| Crystal | Symmetry | Case | Method | Remark | Computed band gap [eV] | experiment |
|---|---|---|---|---|---|---|
| Cs3AgCd2F9 | No. 164 | - | HSE06 | - | 1.13 | - |
| Li3CaMnN3 | No. 148 | - | r2SCAN | - | 1.47 | band gap = 1.19 eV (powder, diffuse reflectance) |
| MnFeGe | No. 107 | - | r2SCAN | - | 0.00 | - |
| Zr5Fe4Ag | No. 123 | - | r2SCAN | - | 0.00 | - |
| Ba3(BO3)As | P63/mmc | - | HSE06 | - | 2.29 | - |
| Hf2ON2 | No. 1 | - | HSE06 | - | 3.07 | - |
| Ba3SrAu2O | No. 12 | +0.5% uniaxial deformation along [010] | r2SCAN | - | 0.00 | - |
| marcasite-type CrSb2 | - | - | r2SCAN+D3 | D3 may have made this false | 0.00 | band gap = 0.1 eV (single crystal, activated resistivity) |
| Cs5CuGe2S8 | Immm | - | r2SCAN | - | 0.69 | - |
| La0.125Y0.875VO4 | No. 141 | statistically disordered mixed crystal | HSE06 | - | 4.50 | - |
| ordered Mg0.75Cd0.125Zn0.125O | No. 123 | - | HSE06 | - | 2.96 | - |
| TiCu2Al | Fm-3m | -3% uniaxial strain along [110] | r2SCAN | - | 0.00 | - |
| LaNbGe | No. 129 | - | optB86b-vdW | - | 0.00 | - |
| C3Cl6 | P-1 | - | HSE06+D3(BJ) | - | 4.52 | - |
| Zr6C2O | P-31m | - | HSE12s | - | 0.00 | - |
| KS | P63/mmc | started as NiAs type | HSE06 | - | 0.00 | - |
| TiVF6 | Fm-3m | - | HSE06 | - | 1.26 | - |
| MnPtNiAl | F-43m | at 4 GPa | WC | - | 0.00 | - |
| K2InNpCl6 | No. 12 | - | HSE06 | - | 3.67 | - |
| LiAgTcCl6 | No. 163 | - | HSE06 | - | 2.58 | - |
| KAgNiCl6 | No. 149 | - | HSE06 | - | 1.39 | - |
| CaPd3In6 | No. 11 | - | r2SCAN | - | 0.00 | - |
| C2HgN2Se2 | P21/c | - | HSE06+D3 | - | 3.33 | - |
| HfPdAu2 (001) surface | No. 59 | d_slab = 10.0 Å | PBEsol | - | 0.00 | - |
| SnGeO3 | No. 15 | - | r2SCAN | - | 1.76 | - |
| Cd2SbBr | I-42d | - | HSE06 | - | 1.22 | - |
| α-Gd2S3 | - | - | HSE06 | - | 1.53 | Gd2S3 (phase not stated): band gap = 2.55 eV |
| K2NaYb3S6 | No. 12 | - | HSE06 | doubtful: a missing or small moment may come from starting with too little spin, or none | 0.00 | - |
| ordered CrGaSe0.5S2.5 | No. 8 | ferromagnetic | HSE06 | - | 1.80 | - |
| La2InO2 | No. 139 | under biaxial strain of +1.6% in the (001) plane | LDA | - | 0.00 | - |
| HfTiZr2Ni2Si6 | Cm | - | HSE06 | - | 0.00 | - |
| TaN | No. 109 | - | HSE06 | - | 1.01 | TaN (ε, hexagonal B35): band gap = 0 eV (a metal, no gap) |